BEEF-vdW predicts that monoclinic Cl (P2_1/c) (at 1.5 GPa) (remark: doubtful: it relaxed to a cell whose proportions differ from the given one's by over 8%; without LO-TO splitting) has a maximum zone-center phonon frequency (no LO-TO splitting) of 478 cm-1. When Cl (Cmce) at ambient pressure is measured, the highest zone-centre phonon is 539 cm⁻¹ (Raman spectroscopy).

DFT (r2SCAN) predicts that rhombohedral Ba2Zn(BO3)2 (R-3m) has a static dielectric constant of 13.1.

DFT (r2SCAN) gives tetragonal EuGd(PO4)2 (I-4m2) a calculated band gap of 0.65 eV.

DFT (r2SCAN) predicts that Ti4TaN3 (R-3m) has a bulk modulus of 234 GPa.